Calculated properties

1. Sc₅GeS₅ [C2/m, no. 12]: DFT-r2SCAN field gradient Vzz (Ge) -1.08 ×10²¹ V/m², field gradient's asymmetry (Ge) 0.93, quadrupole coupling size (Ge) 5.14 MHz, highest NQR line (Ge) 0.792 MHz
2. Rh₂Al₉ [P2₁/c, no. 14]: DFT-r2SCAN electrons per atom (filled shells, Rh 4d) 8.5, band centre from the Fermi level (filled shells, Rh 4d) -3.72 eV, electrons per atom (filled shells, Al 3p) 2.1, band centre from the Fermi level (filled shells, Al 3p) -4.04 eV
3. KNdGeS₄ [P2₁, no. 4]: r2SCAN+rVV10 elastic constant (C44) 9.8 GPa, elastic constant (C55) 15.6 GPa, elastic constant (C66) 15.9 GPa, elastic constant (C15) -9.9 GPa, elastic constant (C25) 0.5 GPa, elastic constant (C35) 0.4 GPa
4. C₁₂H₁₆N₆O₁₀ [P-1, no. 2]: DFT-r2SCAN r2SCAN gap without the coupling 2.82 eV
5. MgRuRhSb [F-43m, no. 216]: DFT-r2SCAN wavelength (dip in reflectance) 460 nm, reflectance (dip in reflectance) 40 %
6. C₁₈H₂₀CoN₄O₆ [P-1, no. 2]: r2SCAN+rVV10 mean on site force constant (N) 741 N/m, mean on site force constant (H) 235 N/m, mean on site force constant (Co) 191 N/m, mean on site force constant (C) 811 N/m, mean on site force constant (O) 452 N/m
7. InSiSe₃ [P-31m, no. 162]: r2SCAN+rVV10 bulk over shear modulus 1.76, longitudinal sound speed 3.37 km/s, transverse sound speed 1.92 km/s, mean sound speed 2.13 km/s, Debye temperature 217 K, minimum lattice thermal conductivity 0.47 W/(m K)
8. La₂PtSi₃ [Fmmm, no. 69]: DFT-r2SCAN bulk modulus 101 GPa
9. Zr3Cu4Sn2 [P-62m]: DFT-r2SCAN reflectance (450 nm) 48 %, reflectance (550 nm) 51 %, reflectance (633 nm) 53 %, reflectance (650 nm) 53 %
10. YNi₄Sn [Cmmm, no. 65]: DFT-r2SCAN absorption of a small sphere in water (400 to 700 nm) 24 μm²/μm³, absorption of a small sphere in water (700 to 1350 nm) 4.7 μm²/μm³
11. ErSF [P4/nmm, no. 129], (100) surface, outermost layer ErSF, subsurface ErSF: DFT-r2SCAN outer atoms move out from slab middle (Er) -0.07 Å, outer atoms move out from slab middle (S) 0.08 Å, outer atoms move out from slab middle (F) 0.90 Å
12. rock salt indium arsenide [Fm-3m, no. 225]: HSEsol (remark: doubtful) elastic constant C11 163.9 GPa
13. FeGeMoO₆ [P4₂nm, no. 102]: r2SCAN+U mean electron mass 5.20 electron masses
14. ScNi3 [Pm-3m]: DFT-r2SCAN states at the Fermi level per eV per atom of its element (Sc 3d) 0.17, states at the Fermi level per eV per atom of its element (Ni 3d) 0.81
15. barium aluminum niobate [Fm-3m, no. 225], T/K = 300: DFT-r2SCAN cubic forces at classical thermal displacements percent of harmonic 13, four phonon percent of heat carrying phonons scattering 4, tunnelling percent of conductivity 6
16. Rb3La2DySe6 [C2/m]: r2SCAN+rVV10 mean electron mass 0.61 electron masses
17. Bi₅NiPd₁₀Te₇ [P3m1, no. 156]: DFT-r2SCAN shear modulus 23 GPa, Young's modulus 62 GPa
18. WRh₃Ga₂ [P4/mmm, no. 123]: DFT-r2SCAN states at Fermi level with spin-orbit coupling 0.45 per eV per atom
19. Ba₃Pt₂Sb₃ [Cmcm, no. 63]: r2SCAN+rVV10 mean interband ε2 from 800 to 2500 nm 13
20. barium zirconium selenide [I4/mcm, no. 140]: DFT-PBEsol (remark: doubtful: two programs disagree under PBEsol) elastic Debye temperature 247.8 K
21. Ca₂NiTa₂O₈ [C2/c, no. 15]: r2SCAN+U mean Bader charge (Ca) 1.58 e, mean Bader charge (Ni) 1.40 e, mean Bader charge (Ta) 2.95 e, mean Bader charge (O) -1.31 e
22. Ac₅Zr₂O₁₂ [C2/m, no. 12]: DFT-r2SCAN net spin moment (with spin-orbit coupling) 0.86 μB per formula unit
23. ordered Ga₀.₄Al₀.₆N [Imm2, no. 44], P = 5 GPa: DFT-PBEsol theoretical smallest direct gap 3.201 eV [measured: Ga0.4Al0.6N (alloy, P63mc): band gap = 5.0 eV (film, 10 K, band-edge photoluminescence peak)]
24. P4/mmm MnIr(112) on P2/c InTaO4(110): r2SCAN+rVV10 with HSE06 band edges (remark: this method failed a lab check: a barrier's change between two metals on one substrate) electron barrier 1.66 eV, hole barrier 3.70 eV
25. Re4Al11 [P-1]: DFT-r2SCAN interband ε2 (3 eV) 17, interband ε2 (5 eV) 19
26. MnAlCr2Se6 [R3], at 600 K: DFT-r2SCAN cubic forces at classical thermal displacements percent of harmonic 27, four phonon percent of heat carrying phonons scattering 8, tunnelling percent of conductivity 12
27. SrAgAl2 [Cmcm]: DFT-r2SCAN energy of formation -0.27 eV per atom
28. 3R-copper aluminum oxide: r2SCAN+rVV10 theoretical band gap 2.26 eV
29. Fm-3m TiC(100) on C2/m In2Ge2O7(010): r2SCAN+rVV10 with HSE06 band edges (remark: this method failed a lab check: a barrier's change between two metals on one substrate) electron barrier 0.64 eV, hole barrier 3.23 eV
30. Cs5Nb2S4Cl9 [Immm]: DFT-HSE06 theoretical band gap 2.69 eV
31. AuPb₃ [I-42m, no. 121]: r2SCAN+rVV10 bulk modulus 59 GPa
32. cubic zirconium oxysulfide, neutral sulfur vacancy defect (Vac_S), μ_S at the S-rich limit: DFT-r2SCAN defect formation energy 3.94 eV